Calculated properties

Q: What does r2SCAN meta-GGA give for Li₂Si [No. 166]?
A: The bulk modulus is 34 GPa.

Q: What does GGA-PBEsol give for LaFe6Pd2TlSb24 [Fd-3]?
A: The bulk modulus is 97 GPa.

Task: estimate the r2SCAN meta-GGA result for ScCu₂Ge₂ [No. 139].
Answer: bulk modulus 115 GPa

Task: estimate the r2SCAN meta-GGA result for ZnSnF₆ (zinc hexafluorostannate) [No. 148].
Answer: bulk modulus 26 GPa

Q: What does GGA-PBEsol give for BaAg₂ [No. 74] (on the lattice of BaZn2)?
A: The bulk modulus is 63 GPa.

Q: What does r2SCAN meta-GGA give for rock-salt lanthanum monoxide?
A: The bulk modulus is 135 GPa.

Q: What does MACE-MPA-0 (machine-learned potential) give for CrTi2HfC4 [Cm]?
A: The bulk modulus is 254 GPa.

Task: estimate the vdW-DF3-opt2 result for TmPO₄ (thulium(III) phosphate) [No. 141].
Answer: bulk modulus 160 GPa
In experiments on it, the bulk modulus is 144 GPa (zircon, 300 K, high-pressure XRD).

Task: estimate the r2SCAN meta-GGA result for Ba₂Ag₂F₇ [No. 12].
Answer: bulk modulus 48 GPa

Task: estimate the r²SCAN+rVV10 result for ScRh4In3 [I4/mmm].
Answer: bulk modulus 175 GPa

Q: What does PET-OMAD-S (machine-learned potential) give for TiO2(B) [C2/m]?
A: The bulk modulus is 186 GPa.
Measurements on TiO2 (tetragonal) find a bulk modulus of 206 GPa (polycrystal, 293 K, isotropic average from single-crystal data).

Q: What does r²SCAN+U give for Mg₅Mn₃O₈ [No. 166]?
A: The bulk modulus is 164 GPa.

Task: estimate the r2SCAN meta-GGA result for CaCoGe [No. 129].
Answer: bulk modulus 65 GPa

Q: What does r2SCAN meta-GGA give for Y3Ni2Al9 [Immm]?
A: The bulk modulus is 92 GPa.

Task: estimate the r²SCAN+D4 result for Bi₄As₂Te₃ [No. 164].
Answer: bulk modulus 34 GPa

Task: estimate the r2SCAN meta-GGA result for Ca₂Rh₃IrSn₄ [No. 115].
Answer: bulk modulus 109 GPa

Q: What does GGA-PBEsol give for Mg₇ZnSi₄ [No. 215]?
A: The bulk modulus is 58 GPa.

Task: estimate the r2SCAN meta-GGA result for Ir₃Ge₄ [No. 62].
Answer: bulk modulus 182 GPa

Q: What does PET-MAD-S 1.6 (machine-learned potential) give for Ti₄Ru₈Sn₃Ge [No. 221]?
A: The bulk modulus is 204 GPa.

Q: What does r²SCAN+U give for Bi₁₂FeO₂₀ [No. 23]?
A: The bulk modulus is 60 GPa.

Q: What does GGA-PBEsol give for Fe5B2 [Cmmm]?
A: The bulk modulus is 238 GPa.

Q: What does r2SCAN meta-GGA give for Mg₃Rh₂Pt [No. 65]?
A: The bulk modulus is 131 GPa.

Q: What does SevenNet-0 (machine-learned potential) give for CdZn3O4 [Amm2]?
A: The bulk modulus is 112 GPa.

Task: estimate the r²SCAN+rVV10 result for Ca₂Sc₂Sb₂P [No. 139].
Answer: bulk modulus 58 GPa

Q: What does r²SCAN+rVV10 give for Cs₂Ge₂S₅ [No. 15]?
A: The bulk modulus is 16 GPa.

Q: What does r2SCAN meta-GGA give for BaCoGa₂ [No. 63]?
A: The bulk modulus is 48 GPa.

Task: estimate the r2SCAN meta-GGA result for YCoIn [No. 12].
Answer: bulk modulus 78 GPa

Task: estimate the r²SCAN+U result for Ca₃Mn₂WO₉ [No. 14].
Answer: bulk modulus 160 GPa

Q: What does r2SCAN meta-GGA give for CaHf3N4 [P63/mmc]?
A: The bulk modulus is 222 GPa.

Task: estimate the MACE-MPA-0 (machine-learned potential) result for CaLa₂ZrO₆ [No. 148].
Answer: bulk modulus 85 GPa

Q: What does r2SCAN meta-GGA give for LaMgZn [No. 189]?
A: The bulk modulus is 45 GPa.

Q: What does r2SCAN meta-GGA give for LaCuO₃ [No. 57]?
A: The bulk modulus is 127 GPa.